Crystal & Space group & System & Theory & Remark & Result & experiment \\
\hline
CdAg2SiTe3S & Cm & - & r2SCAN+rVV10 & - & elastic constant C46 -0.6 GPa & - \\
MoWSeS3 & P3m1 & - & r²SCAN & signs depend on the cell's orientation & second harmonic generation (SHG) coefficient d22 -3.36 pm/V; second harmonic generation (SHG) coefficient d33 1.60 pm/V; second harmonic generation (SHG) coefficient d31 1.36 pm/V & - \\
ZnLa & Pnma & - & r²SCAN & - & volume-specific absorption cross-section σ_abs/V of a small sphere in H₂O (400–700 nm) 20 μm²/μm³; volume-specific absorption cross-section σ_abs/V of a small sphere in H₂O (700–1350 nm) 4.3 μm²/μm³ & - \\
CeSi & Pnma & - & r2SCAN+rVV10 & in its own antiferromagnetic order & total magnetic moment per atom 0.00 μB per atom & saturation moment per atom 0.875 μB (orthorhombic FeB-type, single crystal) \\
KLiBeH4 & P21/m & - & r²SCAN & - & NN Be–H separation 1.41 angstrom; NN Li–H separation 1.86 angstrom; NN K–H separation 2.52 angstrom & - \\
InRhMn2 & F-43m & on the lattice of Mn2CoIn & r2SCAN+rVV10 & - & N(E) within ~0.2 eV of EF 0.225 states/eV per atom; mean Fermi velocity ⟨vF⟩ 7.669 10⁵ m/s; spin polarization near the Fermi level 71.55 %; maximum local spin moment 3.944 μB & - \\
Sb8Se9S3 & P-1 & Se vacancy, site 2i at 0.02 0.31 0.79, in the growth that favours it most & r2SCAN+rVV10 with HSE06 band edges & further charges may be stable & formation energy at the VBM for charge state +2 -0.61 eV; formation energy at the VBM for charge state 0 1.01 eV & - \\
AgC3O4N & Pbca & - & r²SCAN & - & elastic constant C44 20.6 GPa; elastic constant C55 12.2 GPa; elastic constant C66 11.7 GPa & - \\
PbRbAsO4 & P21/m & - & r2SCAN shifted to the HSE06 gap & - & refractive index at 589 nm nearly normal to the ab plane 1.80; refractive index n along [010] at λ = 589 nm 1.83; refractive index at 589 nm in a direction 6° from the a axis 1.85 & - \\
Rb3Ce2PuSe6 & C2/m & - & r2SCAN+rVV10 & - & Pu 5f electron count per atom (filled states) 5.3; centre of gravity of the occupied Pu 5f states with respect to the top of the valence band -1.13 eV; Se 4p electron count per atom (filled states) 4.8; centre of gravity of the occupied Se 4p states with respect to the top of the valence band -2.68 eV & - \\
TiHf2GeO8 & P2/m & neutral oxygen vacancy (V(O)) (next to 1 Ge and 2 Hf), 24-atom cell, from the pure elements & r²SCAN & doubtful & E_form 5.42 eV & - \\
CsNbBr3Cl3 & R3m & - & r2SCAN + SOC & - & spin splitting of the valence band 0.00 meV; conduction-band spin splitting 0.00 meV & - \\
A15 SnV3 & - & - & optB88-vdW & - & total magnetic moment per atom 0.00 μB per atom & - \\
RuTaBaAs2 & I-4m2 & - & r²SCAN & - & ΔHf -0.78 eV atom⁻¹ & - \\
Ta2TlS4 & Imm2 & - & r²SCAN & - & N(EF) with SOC 0.32 per eV per atom & - \\
ordered Mg0.25Cd0.75Se & P-43m & magnesium-site nickel (Ni(Mg)), in the growth that favours it most & r2SCAN+rVV10 with HSE06 band edges & - & formation energy at the VBM for charge state +2 0.64 eV; formation energy at the VBM for charge state +1 0.28 eV; formation energy at the VBM for charge state 0 0.63 eV; formation energy at the VBM for charge state -1 2.62 eV & - \\